First-principles data

| Crystal | Space group | Case | Theory | Remark | Result | measured |
|---|---|---|---|---|---|---|
| Ti3MoC4 | R-3m | - | DFT-r2SCAN | - | density of electronic states at ε_F 0.24 per eV per atom | - |
| BaCoOsO6 | P312 | - | r2SCAN+U | - | E(VB) − E(VB−1) in the spin channel of the valence-band maximum 0.63 eV | - |
| BaZn2In2 | I4/mmm | - | DFT-r2SCAN | - | interband ε_2 at 0.5 eV 31; interband ε_2 at 0.75 eV 22; interband ε_2 at 1 eV 19; interband ε_2 at 1.25 eV 19; interband ε_2 at 1.5 eV 18; interband ε_2 at 2 eV 21 | - |
| Ba5Au2Zn | I4/mcm | - | DFT-r2SCAN | - | Ba 5d contribution to N(E_F) in states per eV per Ba atom 0.99; Au 5d contribution to N(E_F) in states per eV per Au atom 0.038; Zn 3d contribution to N(E_F) in states per eV per Zn atom 0.004 | - |
| CaPd3 | I4/mmm | - | DFT-r2SCAN | - | 4d-projected electron count per Pd site in the occupied bands 9.5; centroid of the occupied Pd 4d PDOS (E_F = 0) -2.17 eV | - |
| Mn5Pt | P-62m | - | SevenNet-l3i5 (machine-learned potential) | - | K_0 285 GPa | - |
| Zn4BeS5 | I-4m2 | substitutional Li impurity at the Zn site (LiZn), site 4e at 0 0 0.2, in the growth that favours it most | r2SCAN with HSE06 band edges | further charges may be stable | formation energy (E_F = E_g/2) -0.34 eV | - |
| Au (001)–SrMoO3 (110) interface | - | - | r2SCAN+rVV10 | - | W_sep 1.40 J m-2; work of adhesion (capped at twice the metal surface energy) 1.40 J m-2; contact angle θ 90 degrees; equilibrium interface separation d_eq 2.07 Å | - |
| ZrNiPtIn | F-43m | - | DFT-r2SCAN | - | density of states at the Fermi energy including spin-orbit interaction 0.67 per eV per atom | - |
| La2Pd4AlSi3 | P-4m2 | - | DFT-r2SCAN | - | reflectivity at 450 nm 44 %; reflectivity at 550 nm 48 %; reflectivity at 633 nm 52 %; reflectivity at 650 nm 52 % | - |
| Hf2Ta2V3C7 | R3m | - | MACE-MPA-0 (machine-learned potential) | - | E_f -0.63 eV per atom | - |
| low-temperature 4H-strontium manganite | - | - | DFT-r2SCAN | - | average on-site plus induced spin moment μ_s per Mn 2.86 μB | - |
| CaPt7Bi2P2 | I4/mmm | substitutional Cu impurity at the Pt site (CuPt) (12-fold site), 1 in 14 | DFT-PBEsol | - | energy of substitution 0.78 eV | - |
| YbAs (ytterbium arsenide) | Fm-3m | - | RPBE | - | V/N 25.5 Å3/atom | volume = 23.12 Å³/atom (diffraction) |
| Fe3NiSi4 | R3 | at 7.5 GPa | PBEsol+DMFT | - | largest local d moment surviving at long times in the paramagnet 0.386 μB; largest instantaneous d-shell magnetic moment 1.623 μB; mass enhancement m*/m 1.494 | - |
| CsNa2TaSe3O | Cm | at 3 GPa | LAK | - | directional harmonic mean hole mass ⟨1/m_h*⟩⁻¹ 1.168 m0 | - |
| FeRhAl2 | P-3m1 | - | DFT-r2SCAN | the magnetic order is undecided | max. atomic moment 2.69 μB; μ_0M_s 0.53 T; abs((N_↑ − N_↓)/(N_↑ + N_↓)) at E_F 25 %; energy change from FM to the most stable non-FM ordering 3 meV per magnetic atom | - |
| Ba4La3F17 | P1 | vacant Ba site (VBa), site 1a at 0.04 0.63 0.79 | r2SCAN with HSE06 band edges | further charges may be stable | 0–0 transition energy for electron capture starting from charge state -1 5.66 eV; reorganization energy for electron capture by the q = -1 defect 2.83 eV; average phonon energy for electron capture in charge state -1 41 meV; lower bound on the Huang–Rhys factor S for electron capture in charge state -1 69.1; classical energy barrier to non-radiative electron capture by the defect in charge state -1 0.71 eV; PL peak position for radiative electron capture by the -1 charge state 2.84 eV | - |
| CaYPt4Sn2 | P-6m2 | - | DFT-r2SCAN | metallic, and in good metals electrons carry most of the heat | ratio of bulk modulus to shear modulus 2.45; speed of sound (longitudinal) 3.88 km/s; v_t 1.99 km/s; average speed of sound 2.23 km/s; T_Debye 244 K; κ_min 0.59 W/m-K | - |
| Ba2Cu2SbAs | P-6m2 | - | r2SCAN+rVV10 | - | Drude plasma energy ħΩ_p 1.16 eV; rms Fermi velocity ⟨v_F²⟩^(1/2) 3.45 ×10⁵ m/s; interconnect figure of merit ρλ 135 ×10⁻¹⁶ Ω m²; smallest intraband plasma frequency 0.67 eV; maximum Drude plasma frequency 1.34 eV; best-axis ρλ 106 ×10⁻¹⁶ Ω m² | - |
| Hf3TiP4 | P3m1 | - | DFT-HSE06 | - | electronic DOS in a window of about ±0.2 eV centered on the Fermi energy 0.204 states/eV per atom | - |
| K2Pd(SCN)4 | P21/c | - | r2SCAN+SOC | - | SOC-induced valence-band spin splitting 0.00 meV; coefficient α of the SOC-induced valence-band spin splitting 0.00 eV Å; spin-orbit-induced spin splitting in the conduction band 0.00 meV; spin-splitting parameter α of the conduction band 0.00 eV Å | - |
| Ba2Nb2O7 | C2/m | - | BEEF-vdW | doubtful | electron effective mass 1.60 m0 | - |
| Mg4Pd5Pt4 | I4/m | - | DFT-r2SCAN | - | theoretical energy gap including spin-orbit interaction 0.00 eV | - |
| Sr4LaAg5 | P4/mmm | - | DFT-r2SCAN | - | density of electronic states at ε_F 0.88 per eV per atom | - |
| LaOCl (001) (P4/nmm) on a NiAl (110) (Pm-3m) substrate | - | - | r2SCAN+rVV10 | this method missed its lab check | bulk-crystal DC dielectric constant of the film material in the thickness direction 10.5; clamped-ion bulk permittivity of the film material in the film thickness direction 3.95 | - |
| Co2OsSi4 | I4_1/a | (101) slab, no spin | DFT-r2SCAN | - | surface energy γ 2.20 J m-2 | - |
| C3H7NO | P-1 | - | r2SCAN+rVV10 | - | energy above hull (E_hull) 136 meV/atom; atomisation energy per atom 4.24 eV per atom; D_calc 1.28 g/cc | - |
| CoTcO3 | R-3 | - | DFT-r2SCAN | - | E_f -1.45 eV per atom | - |
| layered Li2MnO3 | - | - | r2SCAN+U | - | ratio of bulk modulus to shear modulus 1.39; speed of sound (longitudinal) 7.96 km/s; v_t 4.82 km/s; average speed of sound 5.33 km/s; T_Debye 786 K; κ_min 2.4 W/m-K | - |
| LiScNiPb | F-43m | - | DFT-HSE06 | - | theoretical band gap 0.50 eV | - |
| Er2ZrS5 | Pnma | - | DFT-r2SCAN | - | G 49.6 GPa; tensile modulus 126 GPa; Poisson's ratio (μ) 0.27; D_calc 6.09 g/cc; B 92.9 GPa; universal anisotropic index 0.10 | - |